Simulation summary

Q: What does PBEsol, at 300 K with vibrations give for Y4H5 (space group P-42m)?
A: The V(300 K) from PBEsol including phonons is 15.45 Å^3/atom.

Q: What does PBEsol, at 300 K with vibrations give for La(CN2)F (space group #63)?
A: The V(300 K) from PBEsol including phonons is 13.15 Å^3/atom.

Task: estimate the PBEsol, at 300 K with vibrations result for SmCu2Ge2 (space group #139).
Answer: V(300 K) from PBEsol including phonons 16.91 Å^3/atom

Task: estimate the PBEsol, at 300 K with vibrations result for HoAgCdZn (space group #216).
Answer: V(300 K) from PBEsol including phonons 19.46 Å^3/atom

Q: What does PBEsol, at 300 K with vibrations give for Tm2GaGe2 (space group #127)?
A: The V(300 K) from PBEsol including phonons is 20.33 Å^3/atom.

Q: What does PBEsol, at 300 K with vibrations give for ScNi2Ga (space group Fm-3m)?
A: The V(300 K) from PBEsol including phonons is 13.41 Å^3/atom.
As measured, ScNi2Ga (Fm-3m) has a volume of 13.67 Å³/atom (diffraction).

Task: estimate the PBEsol, at 300 K with vibrations result for NdSbTe (space group #129).
Answer: V(300 K) from PBEsol including phonons 29.13 Å^3/atom

Q: What does PBEsol, at 300 K with vibrations give for BaPt4Sb12 (space group #204)?
A: The V(300 K) from PBEsol including phonons is 25.76 Å^3/atom.

Q: What does PBEsol, at 300 K with vibrations give for Zr5Bi3Sb (space group #193)?
A: The V(300 K) from PBEsol including phonons is 22.92 Å^3/atom.

Task: estimate the PBEsol, at 300 K with vibrations result for TaPdPt2 (space group Pmmn).
Answer: V(300 K) from PBEsol including phonons 15.31 Å^3/atom

Q: What does PBEsol, at 300 K with vibrations give for Ho3AlC (space group #221)?
A: The V(300 K) from PBEsol including phonons is 22.26 Å^3/atom.

Q: What does PBEsol, at 300 K with vibrations give for Li3AcBi2 (space group #164)?
A: The V(300 K) from PBEsol including phonons is 25.63 Å^3/atom.